crystal; space group; system; theory; remark; result; lab value
MoMnIrGe (molybdenum manganese iridium germanide); F-43m, no. 216; -; LDA; -; "density of states within about 0.2 eV of the Fermi level 0.348 states/eV per atom; mean Fermi velocity 3.431 10⁵ m/s; spin polarisation near the Fermi level 31.42 %; shear modulus (Hill average) 99.17 GPa; Young's modulus (Hill average) 264.5 GPa; elastic constant C11 366.1 GPa"; -
Li4Sc3PuS8 (lithium scandium plutonium sulfide); R-3m, no. 166; -; r2SCAN shifted to the HSE06 gap; -; "calculated onset above band gap 0.17 eV; direct absorption at 589 nm 6.0 per μm; efficiency of an ideal solar cell 0.5 μm thick by direct absorption 25.0 %"; -
Ti3NS3; P21/m; -; r2SCAN; -; formation energy -1.63 eV/atom; -
Pm-3m Pd3Sn(100) on I4/mmm Ba4As2O(001); -; -; r2SCAN+rVV10; this method failed a lab check: work of separation; work of separation 1.57 J/m²; -
ordered Hf0.5Ti0.5S2; C2/c, no. 15; -; SOGGA; doubtful; mean electron effective mass 0.60 m_e; -
BaLaCuSe2S; Cmcm; -; r2SCAN+rVV10; -; "energy above hull 2 meV/atom; cohesive energy 5.10 eV/atom; density 5.59 g/cm³"; -
NiAlS2 (nickel aluminum sulfide); I-42d, no. 122; (110) surface plane, 3.7 Å film; PBEsol+DMFT; -; "largest lasting moment of a d shell in the paramagnet 0.978 μB; largest instantaneous moment of a d shell 1.062 μB"; -
intermetallic Sc2Ni17; R-3m, no. 166; -; r2SCAN; -; net magnetic moment 0.46 μB/atom; -
CuNiSe4 (copper nickel selenide); C2/m, no. 12; -; r2SCAN; -; "interband ε2 (0.5 eV) 61; interband ε2 (0.75 eV) 69; interband ε2 (1 eV) 61; interband ε2 (1.25 eV) 42; interband ε2 (1.5 eV) 31; interband ε2 (2 eV) 19"; -
Cd2Sb2O7; C2/m, no. 12; -; PBEsol; -; formation energy -1.22 eV/atom; -
Rb4PbU3S12 (rubidium lead uranium sulfide); Im-3m, no. 229; -; r2SCAN+rVV10 shifted to the HSE06 gap; -; "refractive index at long wavelengths 3.11; electronic permittivity 9.66; refractive index at 589 nm 2.77; onset of direct absorption at 1 per μm 1.28 eV; calculated onset above band gap 0.00 eV; onset of direct absorption at 10 per μm 1.36 eV"; -
ordered Mg0.5Zn0.5Ni2O4; C2/m, no. 12; -; r2SCAN+U; -; "shear modulus 83.8 GPa; Young's modulus 213 GPa; Poisson ratio 0.27; density 5.32 g/cm³; hydrostatic bulk modulus 153 GPa; universal anisotropy index 0.27"; -
KNa2Ba4Os2H15; P-3m1; temperature: 300; Boltzmann equation in PET-MAD, on a structure that the potential relaxed and DFT didn't; -; "mean lattice thermal conductivity at 300 K by the Boltzmann equation in a learned potential 2.79 W/(m K); lattice thermal conductivity in its best direction at 300 K by the Boltzmann equation in a learned potential 3.28 W/(m K); lattice thermal conductivity in its worst direction at 300 K by the Boltzmann equation in a learned potential 1.80 W/(m K); ratio of the best direction's lattice thermal conductivity to the worst's at 300 K by the Boltzmann equation in a learned potential 1.82; mean lattice thermal conductivity with one isotope of each element at 300 K by the Boltzmann equation in a learned potential 2.82 W/(m K); mean width of the phonons, as a share of their frequency, at 300 K by the Boltzmann equation in a learned potential 4.74 %"; -
CuAsS; P-3m1; on the lattice of CuAsSe; PET-OMat-S (machine-learned potential); without LO-TO splitting; highest zone-center phonon frequency 322 cm-1; -
Ba2Ga3Ge (barium gallium germanide); Fmmm, no. 69; -; r2SCAN+rVV10; -; "density 5.53 g/cm³; energy above competing phases -10 meV/atom; cohesive energy 3.58 eV/atom; states at Fermi level 0.35 per eV per atom"; -
intermetallic Ca5MgAg6; Immm, no. 71; -; r2SCAN; -; "reflectance (450 nm) 65 %; reflectance (550 nm) 72 %; reflectance (633 nm) 77 %; reflectance (650 nm) 78 %"; -
CaCu2SiS4; I-42m, no. 121; -0.8% uniaxial strain along [100]; r2SCAN; -; static dielectric constant 9.7; -
KLaTe2 (potassium lanthanum telluride); R-3m, no. 166; -; r2SCAN and r2SCAN+rVV10; -; highest polar longitudinal frequency 165 cm-1; -
CsVSe3 (cesium vanadium selenide); C2221, no. 20; -; r2SCAN+rVV10; -; "states at the Fermi level per eV per atom of its element (V 3d) 0.25; states at the Fermi level per eV per atom of its element (Se 4p) 0.31"; -
BiSnSe2I; P21/m; -; r2SCAN+rVV10; -; formation energy -0.40 eV/atom; -
SrMg2Sb2(0001) [P-3m1]/BaS3(100) [P-421m] interface; -; -; r2SCAN+rVV10; -; "work of separation 0.877 J/m²; shortest distance across 2.44 Å; interface dipole -0.497 eV"; -
RbSb (rubidium antimonide); P212121, no. 19; -; r2SCAN+rVV10; -; "energy above hull 0.0 meV/atom; cohesive energy 2.38 eV/atom; density 4.11 g/cm³; formation energy with spin-orbit coupling -0.569 eV/atom"; density 4.08 g/cm³ (X-ray), formation enthalpy -100 kJ/mol (298.15 K, National Bureau of Standards selected value)
SbS2; C2/m, no. 12; -; HSE06 + spin-orbit coupling; -; undoped conductivity over relaxation time (900 K) 0.00035 ×10¹⁸ per Ω m s; -
intermetallic Co3Ni; Pm-3m, no. 221; -; r2SCAN; -; "reflectance (450 nm) 58 %; reflectance (550 nm) 57 %; reflectance (633 nm) 64 %; reflectance (650 nm) 66 %"; -